r²SCAN+rVV10 run on Cd3InLiS5 [Pm, no. 6], (001) facet, against: CdS finished: surface ionisation energy I at the semilocal level = 6.78 eV, surface semi-local DFT electron affinity (EA) = 5.27 eV
HSE06 hybrid DFT run on SrMoO3 [Ibam] finished: calculated min. direct gap = 1.24 eV
r2SCAN meta-GGA run on chalcopyrite AgGaSe2, uniaxially strained by +1.6% along [110] finished: volume = 25 Å^3/atom [expt.: unstrained AgGaSe2 (I-42d): volume = 24.42 Å³/atom (diffraction)]
HSE06 hybrid DFT run on Si [Fd-3m], Co migration by the interstitial mechanism, diamond-cubic, charge +1, unpaired electrons: 2 finished: migration barrier for 3D diffusion = 0.69 eV
r2SCAN meta-GGA run on Ca3P2Pd7 [Cmmm, no. 65] finished: partial DOS of Ca 3d states at EF per eV and Ca atom = 0.27, partial DOS of Pd 4d states at EF per eV and Pd atom = 0.34, partial DOS of P 3p states at EF per eV and P atom = 0.72
r²SCAN with HSE06 band edges run on TaB2 on GaN(000-1) (remark: this method failed its lab check) finished: Schottky barrier height for electrons = 0.90 eV, Schottky barrier height for holes = 2.25 eV
HSE06 hybrid DFT run on O5SSn [C2/c, no. 15], (110) facet, O-terminated, with OS beneath, from the bulk band edges finished: VBM depth below vacuum = 10.8 eV
r2SCAN meta-GGA run on Al13Au9Ba4 [P-6m2, no. 187] finished: average partial charge on barium by Bader partitioning = 1.22 e, average partial charge on gold by Bader partitioning = -2.59 e, average partial charge on aluminum by Bader partitioning = 1.42 e
r²SCAN with HSE06 band edges run on Os3Hf/ZrO2 (remark: a learned potential made the glass; doubtful) finished: Schottky barrier height for holes = 3.75 eV
r²SCAN+rVV10 run on BaCl6Na4 [Cmcm, no. 63] finished: energy above the hull (EAH) = 28 meV atom⁻¹, cohesive energy of the solid = 3.69 eV/atom, crystal density = 2.77 g/cc
r2SCAN meta-GGA run on Ca2O2SbSe2 [C2/m, no. 12] finished: g(EF) = 0.20 per eV per atom
r2SCAN meta-GGA run on Al2Ba3Sn3 [Cmcm, no. 63] finished: average partial charge on barium by Bader partitioning = 1.17 e, average partial charge on aluminum by Bader partitioning = 0.54 e, average partial charge on tin by Bader partitioning = -1.53 e
a dielectric-dependent hybrid + SOC run on NaNb0.5Ta0.5O3/Bi0.5La0.5InO3 heterojunction on a (001) BaTiO3 substrate finished: valence band step from Bi0.5La0.5InO3 to NaNb0.5Ta0.5O3 = -0.573 eV, calculated band gap Eg of NaNb0.5Ta0.5O3 = 3.544 eV, calculated band gap Eg of Bi0.5La0.5InO3 = 4.018 eV
r2SCAN meta-GGA run on Sr2MnPd3Sb4 [P-4m2] finished: ρλ along the worst axis = 276 ×10⁻¹⁶ Ω m²
r²SCAN+rVV10 run on AgGeLaTe3 [P21/m, no. 11] finished: electron effective mass = 0.51 m0
r2SCAN meta-GGA run on Y5Ir3 [P4/ncc], (110) surface, ending in half a plane of Y over Ir finished: E_vac − EF = 3.0 eV
r²SCAN+rVV10 run on RbTlGa2Br8 [R-3] finished: principal EFG component Vzz at the Rb site = -2.14 ×10²¹ V/m², Rb-site field-gradient asymmetry parameter = 0.00, magnitude of e²qQ/h at the Rb site = 6.90 MHz, Rb NQR frequency ν_NQR (highest line) = 3.45 MHz, principal EFG component Vzz at the Tl site = 0.37 ×10²¹ V/m², Tl-site field-gradient asymmetry parameter = 0.00
HSE06 hybrid DFT run on AlAsS4 [I-4, no. 82] finished: calculated bandgap energy = 2.7 eV
r2SCAN meta-GGA run on Cd2Pb [Fm-3m, no. 225] finished: enthalpy of formation = 0.1 eV/atom
r2SCAN meta-GGA run on amorphous Si79Sc13Al8 oxynitride with 26% N (remark: a learned potential made the glass) finished: formation energy per atom = -2.456 eV/atom
PBEsol+DMFT at 600 K with a fixed double counting run on Nb3Se4Te2Ti [C2221, no. 20], double counting: fixed, kelvin: 600 finished: smaller of the magnetic-ion shares of the valence and conduction band edge states in DMFT, taken as 0 when no gap exists or a wide band sets it = 0.00 %
r²SCAN+rVV10 run on Be2Hf [P6/mmm, no. 191], (10-11) facet finished: E_vac − EF = 4.0 eV
r²SCAN + SOC run on AgGa2LiTe4 [I-4, no. 82] finished: energy separation between the VBM and the split-off band = 0.73 eV, spin splitting of the valence band = 7 meV, valence-band spin-splitting constant = 0.26 eV Å, spin splitting ΔCB = 0.00 meV
r2SCAN meta-GGA run on Ni6RhIr [P-6m2] finished: real dielectric function ε1(633 nm) = -14, imaginary relative permittivity (2nk) at 633 nm = 28
r²SCAN with HSE06 band edges run on Cu4S16Zr7 [R3m, no. 160], Nb at the Zr position, 9b site (0.16, 0.84, 0.39), under growth conditions most favorable to the defect finished: defect formation energy with EF halfway between the VBM and CBM = 0.43 eV
r²SCAN+rVV10 run on AlCa2F9Pb [P-1, no. 2] finished: bulk elastic modulus = 70 GPa
r²SCAN+U run on Fr2TlMo3F12 [R-3m] finished: electron effective mass in the ab plane = 0.98 m0, effective mass of electrons along the crystallographic c axis = 8.4 m0
r2SCAN meta-GGA run on Ca2PbPtO6 [P21/c] finished: O 2p orbital occupancy per atom = 5.0, barycentre of the filled part of the O 2p band referenced to the valence band edge Ev = -2.99 eV
r2SCAN meta-GGA run on ordered VW2.5Mo0.5 [Pbam, no. 55] finished: Fermi-level DOS including spin-orbit effects = 0.38 per eV per atom
r2SCAN meta-GGA run on Co3Rh3W2 [Pm, no. 6] finished: enthalpy of formation = -0.1 eV/atom
r²SCAN+DMFT at 600 K with no U on the anions run on Sr2Ti2O5 [P4/mmm], double counting: following, bands: r2scan, kelvin: 600, wavelength: 633 finished: Eg from paramagnetic DMFT optics = 0.0 eV, DMFT reflectance at 633 nm = 24 %, DMFT absorption coefficient at 633 nm = 8.6 per μm, optical spectral weight ratio SW_DMFT/SW_band (0.5 eV cutoff) = 83 %, α_sol (flat metal surface, DMFT) = 71 %
r2SCAN meta-GGA run on ordered ScTa0.5Nb0.5Ge [P-4m2, no. 115] finished: lowest q = 0 optical phonon frequency ν_opt (minus sign if imaginary) = 125.6 cm^-1